First-principles data

monoclinic C10H8AuCl2N3O3 [C2/c] | r²SCAN+rVV10 shifted to the HSE06 gap | theoretical excess of the optical onset over the energy gap 0.00 eV | energy at which direct absorption first reaches 10 per micrometre 4.35 eV | direct-transition absorption coefficient α(589 nm) 0.00 per μm | maximum theoretical PV efficiency for a 0.5-micrometer-thick absorber (direct absorption only) 4.1 %
monoclinic Zr3Ba2O8 [C2/m] | SG4 | mean high-frequency relative permittivity 4.017 | directionally averaged long-wavelength refractive index 2.004
tetragonal SnCdPb2S4 [P4mm], biaxial ε_∥ = +1.5%, (001) plane | WC | energy relative to the unstrained structure 5.142 meV per atom | average of the two in-plane principal stresses (tension taken as positive) 2.214 GPa
orthorhombic Ge2Sn5Si [Cmm2], biaxial ε_∥ = +3%, (001) plane | r2SCAN (remark: without LO-TO splitting) | highest optical phonon frequency at Γ 324 cm^-1
a-O-Ti (33.3 at.% Ti, balance O), Nb_Ti | HSE06 (remark: this method failed its lab check; a learned potential made the glass; the carrier often lies away from the defect) | standard deviation over sites of the +1/0 transition level above the valence band edge 0.20 eV
orthorhombic OsCrO4 [Cmmm] | r²SCAN+U | ΔH_f -1.7 eV atom⁻¹
rhombohedral HgK2Rb2Sb2 [R-3m], T = 300 K | r²SCAN+rVV10 | lattice thermal conductivity 0.80 W/mK | monoisotopic lattice thermal conductivity 0.81 W/mK | polycrystalline lattice thermal conductivity (100 nm grain size) 0.58 W/mK | lattice thermal diffusivity 0.89 mm²/s | volumetric heat capacity at constant volume 0.90 MJ/(m³ K) | heat-capacity-weighted anharmonic linewidth (% of frequency) 4.1
Lu2WO6 [P2/c], neutral O vacancy, site 4g at 0.35 0.03 0.07, O-rich | r2SCAN | defect formation energy (no ionic relaxation) 5.91 eV | variation of the total magnetic moment 0.0 Bohr magnetons
rhombohedral TaAgO3 [R-3] | r2SCAN | average volume per atom 14 Å³ per atom; vs measured: TaAgO3 (R3c): volume 12.10 Å³/atom (diffraction)
trigonal SrRa2Se3 [P-3m1], Li_Sr | r²SCAN+rVV10 with HSE06 band edges (remark: further charges may be stable) | number of unpaired spins in charge state +3 0.00 | number of unpaired spins in charge state 0 1 | number of unpaired spins in charge state -1 0.00
Ca2WO5 [C2], Sc substituting for Ca, 1 in 8 | r2SCAN | theoretical occupied-unoccupied gap 0.000 eV
trigonal Pb2CaBa3O6 [P-3m1] | r2SCAN | energy offset between the first and second valence bands 0.17 eV
monoclinic GaBaH5 [P21] | r2SCAN (remark: signs depend on the cell's orientation) | SHG coefficient d23 1.25 pm/V | SHG coefficient d22 0.85 pm/V | SHG coefficient d16 0.04 pm/V | SHG coefficient d14 0.00 pm/V
monoclinic NbHfGaO6 [Pc] | HSE06 | theoretical bandgap energy 4.6 eV
YNi2Zn [Pmma] | r2SCAN | shear modulus μ 49.3 GPa | Young modulus 127 GPa | Poisson's ratio 0.29 | mass per unit volume 7.09 g/cm^3 | bulk modulus under hydrostatic loading 98.8 GPa | A^U 1.1
Ti3Mo2 [R-3m], +2% biaxial strain in the (0001) plane | HSE06 | theoretical bandgap energy 0.0 eV
tetragonal Pt7ScY2P3 [I-4m2] | r2SCAN | elastic constant C11 261 GPa | elastic constant C12 121 GPa | elastic constant C13 143 GPa | elastic constant C33 274 GPa | elastic constant C44 54.0 GPa | elastic constant C66 42.0 GPa
RbPbPaO5 [C2/c] | r2SCAN | shortest Pb–O bond length 2.07 Å | shortest Pa–O bond length 2.13 Å | shortest Rb–O bond length 2.87 Å
tetragonal BiCa2SrN [P4/mmm], V_Sr | r²SCAN+rVV10 with HSE06 band edges (remark: further charges may be stable) | charge-state transition level (0/1-) referenced to the VBM 0.00 eV | charge-state transition level (0/1-) under the CBM 0.83 eV | charge-state transition level (1-/2-) referenced to the VBM 0.02 eV | charge-state transition level (1-/2-) under the CBM 0.81 eV
In2ZrF6 [C2/m] | r²SCAN+rVV10 | energy above the ground-state hull 68 meV per atom | cohesive energy per atom 4.89 eV atom⁻¹ | mass per unit volume 4.41 g/cm^3
a-O-La-Si (18.2 at.% La and 18.2 at.% Si, balance O), Hf_La | HSE06 (remark: this method missed its lab check; a learned potential made the glass) | std. dev. over sites, vertical level vs. VBM, 0 → +1 0.86 eV | std. dev. over sites, vertical level vs. VBM, -1 → 0 0.26 eV
buckhornite (AuBiPb2Te2S3) | r²SCAN+rVV10 | shear modulus μ 21.3 GPa | Young modulus 55.7 GPa | Poisson's ratio 0.31 | mass per unit volume 8.16 g/cm^3 | bulk modulus under hydrostatic loading 45.3 GPa | A^U 4.3; vs measured: density 8.34 g/cm³ (buckhornite, orthorhombic, calculated from X-ray cell)
rhombohedral AlGeS [R-3m] | HSE06 with spin–orbit coupling | intrinsic Seebeck coefficient at 600 K with DOS scattering 556 uV/K | intrinsic Seebeck coefficient at 900 K with DOS scattering 374 uV/K
CsLuFeSe3 [P21/m] | r²SCAN+rVV10 | average spin moment per Fe atom including induced moments 4 Bohr magnetons
monoclinic CdHg2S3 [Cc] | r²SCAN+rVV10 | average volume per atom 25 Å³ per atom
(0001) rhombohedral LiSbF6 surface [R-3], outermost layer a half layer of Li, subsurface 3 F, from the bulk band edges | HSE06 | conduction band minimum below the vacuum level 3.3 eV
Fe7Co4Ga [P-1] | r2SCAN | shortest Fe–Co bond length 2.41 Å | NN Fe–Fe separation 2.44 Å | shortest Fe–Ga bond length 2.48 Å
BiAu, slab model of the (001) surface, ≈12 Å thick, Au → Cu substitution at the outermost Au sites | HSE06 | work function Φ 4.3 eV
SrFI on Mo0.5W0.5S2 | r²SCAN+rVV10 with HSE06 band edges | conduction band lineup (top layer measured from the bottom layer) 2.21 eV
rhombohedral Cu6Ni [R-3m] | r2SCAN | NN Cu–Cu separation 2.43 Å | shortest Ni–Cu bond length 2.44 Å
rhombohedral MoCd3Na4O8 [R-3m] | r2SCAN | energy above the ground-state hull 77 meV per atom | cohesive energy per atom 3.92 eV atom⁻¹ | mass per unit volume 5.38 g/cm^3
HfZrAl2 [P4/mmm] | r2SCAN (remark: metallic, and in good metals electrons carry most of the heat) | B/G ratio 1.72 | longitudinal sound velocity 5.32 km s⁻¹ | transverse elastic wave velocity v_t 3.04 km s⁻¹ | average acoustic velocity 3.38 km s⁻¹ | Debye characteristic temperature 378 K | κ_ph,min 0.89 W/mK